We ran optB86b-vdW on rock-salt CaO (Fm-3m, no. 225) and found that its elastic constant C33 is 229 GPa, its elastic constant C44 is 76.4 GPa and its elastic constant C66 is 76.4 GPa. As measured, CaO (Fm-3m) has a C44 of 80 GPa (Brillouin scattering).
When Hf4GaPb (I422) is calculated with HSE, the elastic constant C33 is 237.7 GPa, the elastic constant C44 is 85.44 GPa, the Poisson's ratio (Hill average) is 0.244, the longitudinal speed of sound in a polycrystal is 4.156 km/s, the transverse speed of sound in a polycrystal is 2.419 km/s and the elastic Debye temperature is 287.5 K.
We ran revPBE on MgAl2O4 spinel (Fd-3m) and found that its elastic constant C33 is 245 GPa, its elastic constant C44 is 138 GPa and its elastic constant C66 is 138 GPa. Experimentally, it has a C44 of 154.8 GPa (cubic, single crystal, 298 K).
We ran r2SCANh on olivine-type BeAl<sub>2</sub>O<sub>4</sub> and found that its elastic constant C33 is 545 GPa, its elastic constant C44 is 153 GPa and its elastic constant C66 is 152 GPa.
When cubic Na<sub>2</sub>S is calculated with SCAN, the elastic constant C33 is 60.8 GPa.
When rhombohedral Pb<sub>3</sub>MgS<sub>3</sub>Se (R3m, no. 160) is calculated with GGA-PBEsol, the elastic constant C33 is 95.53 GPa, the elastic constant C44 is 45.32 GPa, the Poisson's ratio (Hill average) is 0.288, the longitudinal speed of sound in a polycrystal is 3.819 km/s, the transverse speed of sound in a polycrystal is 2.085 km/s and the elastic Debye temperature is 239.1 K.
When β-Ga<sub>2</sub>O<sub>3</sub> (C2/m, no. 12) is calculated with AM05, the elastic constant C33 is 324 GPa, the elastic constant C44 is 49.4 GPa and the elastic constant C66 is 92.2 GPa.
We ran GGA-PBEsol on Li2MgSiTe4 (I-4) (on the lattice of Li2MgGeTe4) and found that its elastic constant C33 is 33.58 GPa, its elastic constant C44 is 13.93 GPa, its Poisson's ratio (Hill average) is 0.330, its longitudinal speed of sound in a polycrystal is 3.127 km/s, its transverse speed of sound in a polycrystal is 1.575 km/s and its elastic Debye temperature is 167.9 K.
We ran PBE+D3 on spinel ZnGa<sub>2</sub>O<sub>4</sub> and found that its elastic constant C33 is 243 GPa, its elastic constant C44 is 108 GPa and its elastic constant C66 is 108 GPa.
When 2H-SnS2 (P-3m1) is calculated with r2SCAN+rVV10, the elastic constant C33 is 28.3 GPa, the elastic constant C44 is 9.1 GPa and the elastic constant C66 is 49.8 GPa. Experiment gives it a C33 of 39 GPa (2H (also labelled 1T), trigonal berndtite, single crystal, 295 K, rho*v_L^2 from time-domain Brillouin scattering velocity).
We ran r²SCAN on Ga3BN2P2 (P-4m2) and found that its elastic constant C33 is 240.6 GPa, its elastic constant C44 is 125.7 GPa, its Poisson's ratio (Hill average) is 0.229, its Vickers hardness (empirical estimate) is 14.95 GPa, its longitudinal speed of sound in a polycrystal is 7.667 km/s and its transverse speed of sound in a polycrystal is 4.548 km/s.
When crednerite CuMnO<sub>2</sub> is calculated with r²SCAN, the elastic constant C33 is 398 GPa, the elastic constant C44 is 30.0 GPa and the elastic constant C66 is 43.9 GPa.
We ran GGA-PBEsol on tetragonal La<sub>5</sub>YAu<sub>4</sub>Ag<sub>2</sub> (I4mm, no. 107) and found that its elastic constant C33 is 88.81 GPa, its elastic constant C44 is 21.24 GPa, its Poisson's ratio (Hill average) is 0.375, its longitudinal speed of sound in a polycrystal is 3.154 km/s, its transverse speed of sound in a polycrystal is 1.409 km/s and its elastic Debye temperature is 161.1 K.
We ran GGA-PBEsol on tetragonal YPt<sub>2</sub>B<sub>2</sub>C (I4/mmm, no. 139) and found that its elastic constant C33 is 385.8 GPa, its elastic constant C44 is 62.42 GPa, its Poisson's ratio (Hill average) is 0.323, its longitudinal speed of sound in a polycrystal is 5.510 km/s, its transverse speed of sound in a polycrystal is 2.817 km/s and its elastic Debye temperature is 403.3 K.
When tetragonal Sc<sub>2</sub>Te (I4/mmm, no. 139) is calculated with HISS, the elastic constant C33 is 139.8 GPa, the elastic constant C44 is 37.59 GPa, the Poisson's ratio (Hill average) is 0.325, the longitudinal speed of sound in a polycrystal is 4.736 km/s, the transverse speed of sound in a polycrystal is 2.412 km/s and the elastic Debye temperature is 285.4 K.
We ran rev-vdW-DF2 on cubic Mg<sub>3</sub>Al<sub>2</sub>Si<sub>3</sub>O<sub>12</sub> (Ia-3d, no. 230) and found that its elastic constant C33 is 282 GPa, its elastic constant C44 is 86.0 GPa and its elastic constant C66 is 86.0 GPa. As measured, it has a C44 of 91.6 GPa (pyrope, garnet, single crystal, 298 K).
When C15 ZrFe<sub>2</sub> (Fd-3m, no. 227) is calculated with vdW-DF3-opt2, the elastic constant C33 is 236 GPa, the elastic constant C44 is 81.1 GPa and the elastic constant C66 is 81.1 GPa.
When tetragonal PtCu<sub>2</sub>Zn<sub>3</sub> (P4/mmm, no. 123) is calculated with GGA-PBEsol, the elastic constant C33 is 154.5 GPa, the elastic constant C44 is 100.2 GPa, the Poisson's ratio (Hill average) is 0.356, the longitudinal speed of sound in a polycrystal is 4.429 km/s, the transverse speed of sound in a polycrystal is 2.097 km/s and the elastic Debye temperature is 299.5 K.
When rutile NiF2 (P42/mnm) is calculated with HSE, the elastic constant C33 is 218 GPa, the elastic constant C44 is 45.3 GPa and the elastic constant C66 is 97.8 GPa. As measured, it has a C33 of 220.8 GPa (300 K, ultrasonic pulse superposition), a C44 of 46.5 GPa (300 K, ultrasonic pulse superposition) and a C66 of 99.4 GPa (300 K, ultrasonic pulse superposition).
We ran BLYP on tetragonal ZnF<sub>2</sub> and found that its elastic constant C33 is 175 GPa, its elastic constant C44 is 30.5 GPa and its elastic constant C66 is 68.7 GPa. When it is measured, the C33 is 192.2 GPa, the C44 is 39.5 GPa and the C66 is 80.7 GPa.
When hexagonal NiSn<sub>8</sub> (P-62m, no. 189) is calculated with GGA-PBEsol, the elastic constant C33 is 84.94 GPa, the elastic constant C44 is 13.79 GPa, the Poisson's ratio (Hill average) is 0.399, the longitudinal speed of sound in a polycrystal is 3.039 km/s, the transverse speed of sound in a polycrystal is 1.246 km/s and the elastic Debye temperature is 144.3 K.
When cubic CaB<sub>6</sub> (Pm-3m, no. 221) is calculated with HSEsol, the elastic constant C33 is 466 GPa, the elastic constant C44 is 43.3 GPa and the elastic constant C66 is 43.3 GPa.
We ran GGA-PBEsol on trigonal Rh<sub>2</sub>In<sub>2</sub>Sn (P-3m1, no. 164) and found that its elastic constant C33 is 226.7 GPa, its elastic constant C44 is 53.82 GPa, its Poisson's ratio (Hill average) is 0.324, its longitudinal speed of sound in a polycrystal is 4.641 km/s, its transverse speed of sound in a polycrystal is 2.366 km/s and its elastic Debye temperature is 296.6 K.
When C15 TaV<sub>2</sub> is calculated with RPBE, the elastic constant C33 is 244 GPa, the elastic constant C44 is 27.8 GPa and the elastic constant C66 is 27.8 GPa.
When rhombohedral LuWN<sub>3</sub> (R3c, no. 161) is calculated with GGA-PBEsol, the elastic constant C33 is 212.5 GPa, the elastic constant C44 is 34.65 GPa, the Poisson's ratio (Hill average) is 0.385, the longitudinal speed of sound in a polycrystal is 4.814 km/s, the transverse speed of sound in a polycrystal is 2.083 km/s and the elastic Debye temperature is 307.2 K.
When tetragonal CdS (P4<sub>2</sub>/mnm, no. 136) is calculated with GGA-PBEsol, the elastic constant C33 is 97.35 GPa, the elastic constant C44 is 13.31 GPa, the Poisson's ratio (Hill average) is 0.398, the longitudinal speed of sound in a polycrystal is 3.974 km/s, the transverse speed of sound in a polycrystal is 1.638 km/s and the elastic Debye temperature is 186.0 K. Experimentally, CdS (P63mc) has a Poisson's ratio of 0.364 (isotropic average of measured elastic constants), a longitudinal speed of sound of 4.5 km/s (single crystal, 300 K, piezoelectrically active mode) and a Debye temperature of 215 K (from elastic constants, low-temperature limit, T = 0). Experimentally, CdS (hexagonal, class 6mm, P63mc) has a transverse speed of sound of 1800 m/s, or 1.8 km/s (piezoelectrically stiffened shear mode v4D).
When rhombohedral TaNbC<sub>2</sub> (R3m, no. 160) is calculated with GGA-PBEsol, the elastic constant C33 is 676.5 GPa, the elastic constant C44 is 217.8 GPa, the Drude plasma energy (mean over directions) is 1.548 eV, the Drude plasma energy (in the basal plane) is 1.762 eV, the Drude plasma energy (along c) is 0.988 eV and the resistivity times mean free path, ρλ (mean over directions) is 88.96 10⁻¹⁶ Ω m².
We ran vdW-DF2 on CsRbAg2S2 (P4mm) and found that its elastic constant C33 is 31.36 GPa, its elastic constant C44 is 7.45 GPa, its Poisson's ratio (Hill average) is 0.344, its longitudinal speed of sound in a polycrystal is 2.724 km/s, its transverse speed of sound in a polycrystal is 1.327 km/s and its elastic Debye temperature is 142.9 K.
We ran GGA-PBEsol on A7 Sb and found that its elastic constant C33 is 53.9 GPa, its elastic constant C44 is 42.7 GPa and its elastic constant C66 is 39.9 GPa. As measured, Sb (R-3m) has a C33 of 45 GPa (single crystal, 295 K), a C44 of 39.3 GPa (single crystal, 295 K) and a C66 of 34.2 GPa (single crystal, ultrasonic pulse echo).
When TiGeAs (P4/nmm) is calculated with GGA-PBEsol, the elastic constant C33 is 260.1 GPa, the elastic constant C44 is 73.69 GPa, the Drude plasma energy (mean over directions) is 4.637 eV, the Drude plasma energy (in the basal plane) is 5.444 eV, the Drude plasma energy (along c) is 2.288 eV and the resistivity times mean free path, ρλ (mean over directions) is 14.61 10⁻¹⁶ Ω m².
We ran RPBE on B2 TlBr and found that its elastic constant C33 is 28.3 GPa, its elastic constant C44 is 1.3 GPa and its elastic constant C66 is 1.3 GPa. In the lab, it shows a C44 of 7.56 GPa (cubic, single crystal, 293 K).
We ran rVV10 on rhombohedral Ge<sub>3</sub>S<sub>5</sub>Se (R3, no. 146) and found that its elastic constant C33 is 35.26 GPa, its elastic constant C44 is 9.25 GPa and its Poisson's ratio (Hill average) is 0.270.